The ionization potential of indium is 558 kJ/mol. The ionization potential of the oxygen atom is 1314 kJ/mol.